## PtCa3N (Pnma, orthorhombic)
DFT-r2SCAN results
mean atomic volume: 21.2 Å³/atom

## Mo2Cu3O9 (P-1, triclinic)
DFT-r2SCAN results
mean atomic volume: 13.4 Å³/atom
experiment: Mo2Cu3O9 (Pna21): volume = 13.74 Å³/atom (diffraction)

## BiN2F5 (Immm, orthorhombic)
r²SCAN+rVV10 results
mean atomic volume: 17.1 Å³/atom

## LaZnFe2O6 (Pm)
r²SCAN+U results
mean atomic volume: 11.2 Å³/atom

## SnK2H5F (I4mm, tetragonal)
DFT (LDA) results
mean atomic volume: 13.7 Å³/atom

## IrAgNiCo (Pmm2, orthorhombic), uniaxial strain ∥ [010]: +0.5%
DFT-PBEsol results
mean atomic volume: 13.2 Å³/atom

## NpNi2Tl2S4 (C2/m, monoclinic)
DFT-r2SCAN results
mean atomic volume: 22.3 Å³/atom

## Ni2Sr2SiGe5 (Amm2, orthorhombic)
MACE-MPA-0 (machine-learned potential) results
mean atomic volume: 19.3 Å³/atom

## TaAgGa2 (P4/mmm)
PET-OMat-S (machine-learned potential) results
mean atomic volume: 16.5 Å³/atom

## Ir2NbYSb2 (Pmn2_1, orthorhombic)
DFT-r2SCAN results
mean atomic volume: 21.5 Å³/atom

## Ba4Sr5Ca2 (C2/m)
DFT-r2SCAN results
mean atomic volume: 57.8 Å³/atom

## SiGe (P3m1, trigonal), under 4.5 GPa pressure
PET-OMAD-S (machine-learned potential) results
mean atomic volume: 20.1 Å³/atom